First-principles data

r²SCAN+rVV10 run on cubic La3ZnO [Pm-3m, cubic] finished: bulk modulus K = 69 GPa
DFT-r2SCAN run on Y2PdAgGa4 [Amm2] finished: average net Bader charge per Y atom = 1.66 e, average net Bader charge per Pd atom = -1.12 e, average net Bader charge per Ag atom = -0.87 e, average net Bader charge per Ga atom = -0.33 e
r²SCAN+rVV10 run on monoclinic BaAgBSe3 [C2/m, monoclinic] finished: effective mass of electrons along the crystallographic b axis = 0.25 m₀, m_e* (12° from [10−1]) = 0.82 m₀, m_e* (10° from [101]) = 2.8 m₀
DFT-r2SCAN run on CaHo2S4 [Pnma] finished: conduction-band effective mass = 0.48 m₀
mBJ run on Tl2TeS4 [I4/m] finished: calculated electronic band gap = 1.3 eV
r²SCAN+U shifted to the HSE06 gap run on triclinic Ca2MnTaO6 [P-1, triclinic] finished: n_∞ = 2.08, high-frequency dielectric constant ε_∞ = 4.31, real refractive index (589 nm) = 2.13, birefringence Δn at long wavelengths = 0.097, birefringence at a wavelength of 589 nm = 0.121, V_d = 23
DFT-r2SCAN run on rhombohedral LuGaF6 [R-3, rhombohedral] (remark: doubtful: two programs disagree under PBEsol) finished: hole conductivity effective mass (directional harmonic mean) = 6.985 m₀, Poisson's ratio (Voigt–Reuss–Hill average) = 0.002
r²SCAN with HSE06 band edges run on Ni2Si/Si(100) stack, with P segregation (remark: this method failed its lab check) finished: barrier height Φ_Bn = 0.52 eV, barrier height Φ_Bp = 0.60 eV
DFT-r2SCAN run on tetragonal Ti2NbPtN [P4/mmm, tetragonal] finished: minimum Ti–N interatomic distance = 2.04 angstrom, minimum Nb–N interatomic distance = 2.11 angstrom, minimum Nb–Pt interatomic distance = 2.89 angstrom
r²SCAN, with a core hole run on Ca6ZrSe8 [Fm-3m], element: Se finished: mean Se 3d5/2 BE (with core hole) = 52.70 eV, span of 3d5/2 XPS binding energies over all selenium sites = 0.10 eV
DFT-r2SCAN run on monoclinic ZnGeN2 (zinc germanium nitride) [P2_1/c, monoclinic] finished: elastic constant C44 = 91.1 GPa, elastic constant C55 = 75.0 GPa, elastic constant C66 = 71.6 GPa, elastic constant C15 = 3.9 GPa, elastic constant C25 = 1.5 GPa, elastic constant C35 = 0.7 GPa
r²SCAN+rVV10 run on trigonal Ta3SeBr6Cl [P3m1, trigonal] finished: formation enthalpy = -1.1 eV atom⁻¹
DFT-r2SCAN run on film of crystalline HfAlC2 on a-ZrO2 (remark: a learned potential made the glass) finished: work function of the metal surface exposed by separating the interface = 4.247 eV, W_sep (unrelaxed) = 4.057 J m⁻²
r²SCAN+rVV10 run on hexagonal TaSe2 (tantalum diselenide) [P6_3mc, hexagonal] finished: wavelength of the dip in R(λ) = 410 nm, dip reflectance = 20 %
DFT-r2SCAN run on tetragonal ZrCuSiP [P4/nmm, tetragonal], isolated Mo impurity (remark: it replaces Zr; with a chemical potential of -2.56 eV for the replaced atom) finished: solution energy E_sol (elemental solute reference) = 0.33 eV
r²SCAN with spin–orbit coupling run on monoclinic Ag3BiCd2O6 [C2/m, monoclinic], holes in the valence band (remark: The undoped crystal's own electrons and holes change the coefficient by 10 μV/K or more up to 10²¹ per cm³ at 300 K, up to 10²¹ at 600 K and up to 10²¹ at 900 K, and the second set's often at heavier doping and lower temperature too. Those values, of which some even have their sign reversed, hang on the overlap, and on giving electrons and holes the same relaxation time. r2SCAN can close a real gap. HSE06 gives these bands a gap of 0.76 eV) finished: 300 K Seebeck coefficient when doped to 1e+18 carriers per cubic centimeter = 9 uV/K, 300 K Seebeck coefficient when doped to 1e+19 carriers per cubic centimeter = 18 uV/K, 300 K Seebeck coefficient when doped to 1e+20 carriers per cubic centimeter = 94 uV/K, 300 K Seebeck coefficient when doped to 1e+21 carriers per cubic centimeter = 130 uV/K
r²SCAN shifted to the HSE06 gap run on orthorhombic Ba5(BO3)3(CN) [C222_1, orthorhombic] finished: refractive index along the a axis at 589 nm = 1.75, refractive index along the b axis at 589 nm = 1.77, index of refraction along c at a wavelength of 589 nm = 1.74
MACE-MPA-0 (machine-learned potential) run on triclinic Zn3Cd3SnGe5As12 [P1, triclinic] finished: polycrystalline shear wave velocity = 2.014 km s⁻¹, Debye temperature derived from elastic moduli = 228.9 K
MACE-MPA-0 (machine-learned potential) run on tetragonal AuPO4 (gold(III) phosphate) [I-4, tetragonal] finished: minimum optical phonon frequency ω_min at the Γ point (imaginary modes negative) = 159.6 cm-1
DFT-r2SCAN run on tetragonal NiAlON [P4/nmm, tetragonal] finished: nitrogen 2p occupation number per atom = 4.4, barycentre of the filled part of the N 2p band referenced to the Fermi energy = -6.11 eV
DFT (LDA) run on monoclinic Zr2I4BrCl [Pm, monoclinic], 1.5 GPa finished: DOS within ~0.2 eV of E_F = 0.436 states/eV per atom
DFT (LDA) run on orthorhombic Ac4GeTe3(2 0 1) slab [Cmmm, orthorhombic] finished: workfunction = 3.0 eV
DFT-HSE06 run on triclinic TlAg2UCl8 [P-1, triclinic] finished: calculated min. direct gap = 1.61 eV
DFT-r2SCAN run on tetragonal Co5Si2B [I4/mcm, tetragonal] finished: plasma energy = 2.73 eV, root-mean-square Fermi velocity = 2.48 ×10⁵ m/s, product of resistivity and mean free path = 18.5 ×10⁻¹⁶ Ω m², lowest Drude plasma frequency = 2.06 eV, maximum Drude plasma frequency = 3.73 eV, product of bulk resistivity and mean free path (ρ_0λ) along the optimal axis = 10.4 ×10⁻¹⁶ Ω m²
DFT-PBEsol run on cubic Pb6SiO8 [F-43m, cubic] finished: static dielectric constant ε_0 = 12
r²SCAN+rVV10 run on monoclinic Tl3Cr2SbSe6 [C2/m, monoclinic] finished: maximum ρλ over the transport axes = 479 ×10⁻¹⁶ Ω m², transport spin polarization = 100 %
r²SCAN+U run on monoclinic LiFeMoO4Cl [P2_1/m, monoclinic] finished: volume = 15 Å³ per atom; vs experiment: volume 15.05 Å³/atom (diffraction)
r²SCAN+D4 run on monoclinic Ge3SbTe6 [P2_1/m, monoclinic] finished: total magnetic moment per atom = 0.0 Bohr magnetons per atom
r²SCAN+rVV10 run on orthorhombic CsTl2Br4 [Cmcm, orthorhombic] finished: mean atoms-in-molecules (AIM) basin volume for Cs = 39.2 Å^3, mean atoms-in-molecules (AIM) basin volume for Tl = 28.1 Å^3, mean atoms-in-molecules (AIM) basin volume for Br = 39.5 Å^3
DFT-r2SCAN run on cubic Ca3Pd6In2 [Im-3m, cubic] finished: L* value = 79, color coordinate a* = 1, CIE 1976 b* coordinate = 11, chroma (C*_ab) = 11
DFT-r2SCAN run on tetragonal Mg3HfPd4 [I4/mmm, tetragonal] finished: hafnium 5d occupation number per atom = 3.0, barycentre of the filled part of the Hf 5d band referenced to the Fermi energy = -2.99 eV, palladium 4d occupation number per atom = 9.5, barycentre of the filled part of the Pd 4d band referenced to the Fermi energy = -3.51 eV
DFT-PBEsol run on orthorhombic Ag2SiSeTe2 [Cmc2_1, orthorhombic] (remark: doubtful: the gap is so narrow that the bands may be inverted) finished: hole conductivity effective mass (directional harmonic mean) = 0.492 m₀